{"compound": "Mg2Cu", "space_group": "No. 62", "system": "wavelength: 633, thickness: 10", "method": "r²SCAN", "lowest of the three principal plasma energies [eV]": 6.86, "reflectance at 633 nm [%]": 81, "plasmonic figure of merit −ε′/ε″ at 633 nm": 1.52, "lightness index L*": 92, "a*": 0.00, "CIE 1976 colour parameter b*": 1}
{"compound": "U2O3Cl4", "space_group": "C2/m", "method": "r²SCAN+rVV10", "B0 [GPa]": 54}
{"compound": "Sr(N3)2", "space_group": "I4/mmm", "method": "r²SCAN", "ion-clamped dielectric constant": 2.63, "lowest optical phonon frequency at Γ [1/cm]": 94, "maximum phonon frequency ω_max at Γ (with NAC) [1/cm]": 2276}
{"compound": "CsGaSe3", "space_group": "No. 14", "method": "r²SCAN+rVV10", "calculated density [g/cm³]": 4.60, "signed distance to the hull of all other phases (positive above) [meV atom⁻¹]": 5, "atomization energy per atom [eV/atom]": 3.32}
{"compound": "Li2MgGe", "space_group": "No. 216", "method": "the Wannier-Mott model (on r²SCAN's masses and permittivity)", "Wannier exciton Bohr radius aX [Å]": 95.3, "exciton binding energy Eb (Wannier–Mott model) [eV]": 0.005}
{"compound": "Nb2MoRu", "space_group": "No. 123", "method": "r²SCAN", "lowest zone-center optical phonon frequency (negative if imaginary) [1/cm]": 123.8}
{"compound": "Mg2ZnF6", "space_group": "No. 150", "method": "r²SCAN", "shear modulus [GPa]": 48}
{"compound": "γ-Y2Si2O7", "space_group": "P21/c", "method": "r²SCAN", "formation energy from the elements [eV/atom]": -3.50}
{"compound": "Ba2ZnS3", "space_group": "C2/m", "method": "r²SCAN", "computed energy band gap [eV]": 2.26, "expt.": "Ba2ZnS3 (Pnma): band gap = 3.18 eV (powder, optical absorption spectrum)"}
{"compound": "BaFeF5", "space_group": "P21", "method": "r²SCAN", "maximum atomic magnetic moment μ_max [μB]": 3.97, "magnetization [T]": 0.00, "energy change from FM to the most stable non-FM ordering [meV per magnetic atom]": -40}
{"compound": "Ti", "space_group": "No. 191", "method": "GGA-PBE", "volume [A^3/atom]": 17.2, "expt.": "Ti (P63/mmc): volume = 17.64 Å³/atom (diffraction)"}
{"compound": "WSe3Br6", "space_group": "No. 2", "method": "r²SCAN+rVV10", "net magnetic moment μ [μB per atom]": 0.00}